First-principles data

formula; symmetry; system; functional; remark; result; experiment
MnV2Se4S2; R3m, rhombohedral; 300 K; r2SCAN+rVV10; -; "wavenumber below which vibrational modes carry 50% of the heat current 70 cm^-1; wavenumber below which vibrational modes carry 90% of the heat current 138 cm^-1"; -
BaIrO2; Cmcm; +2% biaxial strain in the (010) plane, other dimensions held; DFT-r2SCAN; -; "electronic DOS in a window of about ±0.2 eV centered on the Fermi energy 0.422 states/eV per atom; mean biaxial stress (tension positive) 3.724 GPa"; -
Ca3Zn3Te2O12; Ia-3d; -; DFT-r2SCAN; -; "DOS effective mass m_d* of the conduction band 0.39 m₀; N_c at 300 K 6.1e+18 cm⁻³; energy distance from the lowest conduction band to the next 1.18 eV; hole effective mass 7.3 m₀; hole DOS effective mass 8.4 m₀; effective density of states for holes at T = 300 K 6.1e+20 cm⁻³"; -
NbMn6Al6Si8; I4/mmm; -; DFT-r2SCAN; -; magnetic moment 0.00 μB/atom; -
CrPd3; I4/mmm, tetragonal; -; DFT-r2SCAN; -; "d_NN(Cr–Pd) 2.75 Å; Pd–Pd nearest-neighbor distance 2.75 Å"; -
B20-type MnGe; -; -; PBEsol+DMFT; -; "maximum dynamically screened moment of a d shell in the paramagnetic state 1.851 Bohr magnetons; largest instantaneous d-shell moment m_inst 2.606 Bohr magnetons; mass enhancement m*/m 4.031"; -
Sb2O3; Pccn; interstitial O, in the growth that favours it most; r2SCAN with HSE06 band edges; further charges may be stable; "formation energy (charge 0, Fermi level at VBM) 1.34 eV; formation energy (charge -2, Fermi level at VBM) 4.37 eV"; -
Li2MnSnCl6; R3, rhombohedral; -; r2SCAN+U shifted to the HSE06 gap; -; "photon energy at which the direct absorption coefficient reaches 1 μm⁻¹ 4.39 eV; theoretical optical absorption onset relative to E_g 0.15 eV; photon energy at which the direct absorption coefficient reaches 10 μm⁻¹ 4.52 eV; 589 nm absorption coefficient due to k-conserving transitions 0.00 per μm; theoretical maximum power conversion efficiency of a 0.5 μm thick solar cell from direct absorption 0.0 %"; -
V2O(PO4); I41/amd, tetragonal; -; DFT-r2SCAN; -; theoretical bandgap energy 0.00 eV; V2O(PO4) (C2/c): band gap 0.48 eV (thermal activation of resistivity)
LiTaIrGa; F-43m, cubic; -; RPA@r2SCAN; -; formation energy per atom -0.62 eV per atom; -
Cd4SSeTe2; Pmm2, orthorhombic; -; DFT (LDA); doubtful: it includes the strain energy of another functional's geometry; formation energy per atom -0.31 eV per atom; -
Y2Si7O2; R-3m; -; DFT-r2SCAN; -; "modulus of rigidity 64 GPa; E 159 GPa"; -
La2ZnIn; P4/mmm; -; DFT-r2SCAN; -; "L* value 83; a* (CIELAB colour) -7; colour coordinate b* 3; chroma (C*_ab) 8"; -
Y2Nb4Al3C3; C2/c; -; DFT-r2SCAN; -; "mean Bader charge on yttrium atoms 1.65 e; mean Bader charge on niobium atoms 1.09 e; mean Bader charge on aluminum atoms -0.67 e; mean Bader charge on carbon atoms -1.89 e"; -
Zr4InPN2; P-6m2, hexagonal; -; DFT-r2SCAN; -; "ε_2 at 3 eV excluding the intraband (Drude) term 17; ε_2 at 5 eV excluding the intraband (Drude) term 7.8"; -
MgVO3; Cmcm, orthorhombic; -2% axial strain in the [001] direction; HISS; -; lowest optical-branch frequency at the BZ center (negative for an imaginary mode) 105.3 cm^-1; -
Cu2SiSe3; Cmc21; -; r2SCAN + SOC; The undoped crystal's own electrons and holes change the coefficient by 10 μV/K or more up to 10¹⁸ per cm³ at 900 K, and the second set's often at heavier doping and lower temperature too. Those values hang on the gap, and on giving electrons and holes the same relaxation time. r2SCAN usually makes a gap too narrow. HSE06 gives these bands a gap of 1.68 eV; "Seebeck coefficient S (undoped, DOS scattering, 600 K) -735 μV/K; Seebeck coefficient S (undoped, DOS scattering, 900 K) -483 μV/K"; -
CaZr2Ir2; I4/mmm, tetragonal; -; DFT-r2SCAN; -; formation energy per atom -0.78 eV per atom; -
NiAs-type TiSe; -; +1% biaxial strain parallel to (11-20); DFT-HSE06; -; lowest optical-branch frequency at the BZ center (negative for an imaginary mode) 173.3 cm^-1; -
Sr5Sn3F; I4/mcm, tetragonal; -; DFT-r2SCAN; -; "fluorine electric field gradient (V_zz) 0.54 ×10²¹ V/m²; F quadrupolar asymmetry parameter η_Q 0.00"; -
Pd3Al; Cmmm; -; HSE03; doubtful; ⟨v_F⟩ 5.128 10⁵ m/s; -
Sr2Pd5Cu2Bi; P4/mbm, tetragonal; -; DFT-r2SCAN; -; "unscreened free-carrier plasma energy ħω_p 2.70 eV; minimum unscreened plasma energy over polarizations 2.39 eV; lowest volume plasmon energy E_p 8.64 eV; opaque-surface solar absorptance α_sol 45 %; visible light transmittance of a 10 nm film 23 %; width of the photon-energy range with hyperbolic dispersion 0.00 eV"; -
In2O3; Pnma, orthorhombic; p-type carriers; HSE06 + SOC; -; (PF/τ)_max (300 K) 14 ×10¹⁰ W/(m K² s); -
Nb5VIr2; P-4m2, tetragonal; 193Ir Mössbauer resonance; DFT-r2SCAN; -; Ir IS vs. Ir metal 1.76 mm/s; -
MgZnTe2; Pmn21, orthorhombic; -; r2SCAN+rVV10 and r2SCAN; -; "second-order elastic constant C44 15.1 GPa; second-order elastic constant C55 14.6 GPa; second-order elastic constant C66 15.7 GPa"; -
Na3Cd2PaS6; C2/m; -; DFT-r2SCAN; -; "4d orbital population per Cd atom (occupied states) 10; Cd 4d-band center vs. VBM (occupied states) -7.50 eV; 6d orbital population per Pa atom (occupied states) 2.7; 5f orbital population per Pa atom (occupied states) 1.7; Pa 5f-band center vs. VBM (occupied states) -1.14 eV; 3p orbital population per S atom (occupied states) 4.9"; -
CsSrCuF6; Imma; -; DFT-r2SCAN; -; magnetic moment 0.00 μB/atom; -
IrPt4; I4/m, tetragonal; -; DFT (LDA); -; electronic DOS in a window of about ±0.4 eV centered on the Fermi energy 1.421 states/eV per atom; -
YPd6O8; Fm-3m, cubic; -; DFT-r2SCAN; -; "d_NN(Pd–O) 2.00 Å; d_NN(Y–O) 2.34 Å"; -
PaVO5; Pbcm; (110) surface; DFT-PBEsol; -; surface formation energy 0.89 J/m2; -
Zr2In; P63/mmc, hexagonal; -; DFT-r2SCAN; -; volume per atom 22.4 Å³ per atom; -
Si0.822N0.178:H glass (27 at.% H, mass density 1.966 g cm⁻³); -; -; r2SCAN+rVV10; a learned potential made the glass; "Cahill-Pohl lower limit to the thermal conductivity at 300 K 1.1 W/(m K); Cahill-Pohl lower limit to the thermal conductivity at high T 1.2 W/(m K); longitudinal sound speed c_L 6.46 km/s; transverse acoustic velocity 3.88 km/s"; -